Measured properties

Ba3NdRu2O9 (P63/mmc, 30 atoms per cell, powder, neutron Rietveld) | lab-measured | unit-cell volume 450 Å³
LiSr4(BN2)3 (cubic, Im-3m, Z = 2) | lab-measured | unit-cell volume 414 Å³
Mg17Al12 (I-43m, 58 atoms per cell) | lab-measured | unit-cell volume 1170 Å³
W (bcc, Im-3m, 2 atoms per cell, 298 K) | lab-measured | unit-cell volume 32 Å³
Ba3GaAs3 (Pnma, 56 atoms per cell, 200 K, diffraction) | lab-measured | unit-cell volume 1820 Å³
Cr2AlC (P63/mmc, 8 atoms per cell, powder XRD) | lab-measured | unit-cell volume 91 Å³
C20H12N4NiS8 (P-1, Z = 1, 293 K, diffraction) | lab-measured | unit-cell volume 591 Å³
Pr (hexagonal, P63/mmc, 4 atoms per cell) | lab-measured | unit-cell volume 138 Å³
NaPO3 (C, I41/a, Z = 16) | lab-measured | unit-cell volume 1030 Å³
Ba2Si2PbSO10 (Pnma, 64 atoms per cell, 296 K, diffraction) | lab-measured | unit-cell volume 968 Å³
AlB5H16N2O14 (C2221, 152 atoms per cell, 293 K, diffraction) | lab-measured | unit-cell volume 1390 Å³
Si3N4 (P63/m, Z = 2, 295 K, diffraction) | lab-measured | unit-cell volume 146 Å³
UOF4 (rhombohedral, R3m, hexagonal axes, Z = 9, X-ray diffraction) | lab-measured | unit-cell volume 866 Å³
Na3(BO2)3 (R-3c, hexagonal axes, 72 atoms per cell) | lab-measured | unit-cell volume 801 Å³
Ca3Al2Si3O12 (Ia-3d, Z = 8, 100 K, diffraction) | lab-measured | unit-cell volume 1560 Å³
LaRh2 (Fd-3m, Z = 8, experimental value quoted from earlier work) | lab-measured | unit-cell volume 446 Å³
EuCuAs (hexagonal BeZrSi-type, P63/mmc, Z = 2, single crystal, single-crystal X-ray diffraction) | lab-measured | unit-cell volume 130 Å³
Tl3AsO4 (P63, Z = 2, single crystal, 298 K, single-crystal X-ray diffraction) | lab-measured | unit-cell volume 330 Å³
K3BeF5 (P4/ncc, 36 atoms per cell, diffraction) | lab-measured | unit-cell volume 554 Å³
Li4ZrGe2 (R-3m, hexagonal axes, 21 atoms per cell, diffraction) | lab-measured | unit-cell volume 364 Å³
Ce2MnN3 (Immm, Z = 2, diffraction) | lab-measured | unit-cell volume 161 Å³
PtSn (niggliite, P63/mmc, 4 atoms per cell) | lab-measured | unit-cell volume 79 Å³
Tl3AgTe2 (P21/c, 24 atoms per cell, diffraction) | lab-measured | unit-cell volume 724 Å³
NaSmS2 (α-NaFeO2 type, R-3m, hexagonal axes, 12 atoms per cell, X-ray diffraction) | lab-measured | unit-cell volume 283 Å³
Hf2Fe (Fd-3m, Z = 32, diffraction) | lab-measured | unit-cell volume 1740 Å³
Rb2PdBr6 (Fm-3m, 36 atoms per cell, diffraction) | lab-measured | unit-cell volume 1010 Å³
BaH7C3S3N3O3 (P21/c, 80 atoms per cell, 173 K, diffraction) | lab-measured | unit-cell volume 997 Å³
Cs2O (R-3m, hexagonal axes, 9 atoms per cell, diffraction) | lab-measured | unit-cell volume 298 Å³
IrSb3 (CoAs3 type (skutterudite), Im-3, 32 atoms per cell) | lab-measured | unit-cell volume 791 Å³
GaTa4Se8 (F-43m, Z = 4, single crystal, 90 K, single-crystal X-ray diffraction) | lab-measured | unit-cell volume 1110 Å³
Pr2SeO2 (P-3m1, Z = 1, diffraction) | lab-measured | unit-cell volume 98 Å³
NaPb (NaPb type, I41/acd, 64 atoms per cell) | lab-measured | unit-cell volume 1990 Å³